Computed values

r2SCAN + SOC gives C₁₀H₁₂CdN₄O₄ (P1̄) a valence-band spin splitting of 0.00 meV, a coefficient α of the SOC-induced valence-band spin splitting of 0.00 eV Å, a conduction-electron spin splitting of 0.00 meV and a conduction band spin splitting parameter α_c of 0.00 eV Å.
HISS predicts that ZnIn₂Se₄ (P4̄2m) ((001) plane strained biaxially by +1%) has a lowest optical phonon frequency at Γ (imaginary shown as negative) of 60.62 cm⁻¹.
DFT (r2SCAN) predicts that Li₄Pr₃Ge₄ (Immm) has a Drude plasma frequency of 2.69 eV, an RMS Fermi velocity of 4.99 ×10⁵ m/s, a ρ_0λ product of 35.5 ×10⁻¹⁶ Ω m², a smallest principal plasma frequency of 2.19 eV, a largest principal plasma frequency of 3.33 eV and a ρλ along the most favorable axis of 23.4 ×10⁻¹⁶ Ω m².
r2SCAN+rVV10 predicts that AlB₂ (0001) on top of Li₂Te (111) has a minimum distance across the interface d_min of 2.42 angstrom and an interface dipole potential step ΔV of 1.59 eV.
PBEsol ΔSCF, scaled to measurement gives Y₂SiO₄S (Pbcm) an estimated position of the lowest-energy 4f–5d absorption of trivalent cerium of 3.44 eV.
DFT (r2SCAN) predicts that huntite-type NdGa₃(BO₃)₄ has a main component V_zz of the EFG tensor at Ga of -1.08 ×10²¹ V/m², a η_Q(Ga) of 0.77, a Ga NQCC (absolute value) of 4.47 MHz and a highest Ga NQR frequency of 2.45 MHz.
DFT (r2SCAN) gives TlLa(CO₃)₂ (C2/c) a mean Bader charge on thallium atoms of 0.85 e, a mean Bader charge on lanthanum atoms of 2.31 e, a mean Bader charge on carbon atoms of 2.36 e and a mean Bader charge on oxygen atoms of -1.31 e.
r2SCAN+rVV10 with HSE06 band edges predicts that N(Se) in ordered W₀.₈₇₅Mo₀.₁₂₅Se₂ (P6̄m2) (6n site at (0.83, 0.17, 0.13)) has a (0/−) thermodynamic transition level above the valence band edge of 0.33 eV and a (0/−) thermodynamic transition level below the conduction band edge of 1.16 eV.
hybrid DFT (HSE06) predicts that MgTi3N (Pm-3m) (remark: doubtful: it includes the strain energy of another functional's geometry) has an enthalpy of formation of -0.7 eV per atom.
DFT (PBEsol) gives Hg₃STe₂ (P3m1) (remark: without LO-TO splitting) a highest phonon wavenumber at q = 0 (without LO–TO splitting) of 249 cm⁻¹.
DFT (r2SCAN) gives the LaY₃O₆ (001) surface (C2) (YO₃-terminated, with 2 Y beneath and, on the other side, LaO₂-terminated, with YO beneath) an avg. surface energy γ_s of 1.21 J/m^2, an occupied surface-state level above the bulk VBM of 0.21 eV, an energy of the lowest unoccupied surface state below the CBM of 0.45 eV and a mean tensile surface stress averaged over in-plane directions of 0.2 N/m.
DFT (r2SCAN) gives CrRh₂Zn (Fm3̄m) an electronic density of states at the Fermi level N(E_F) of 0.37 per eV per atom.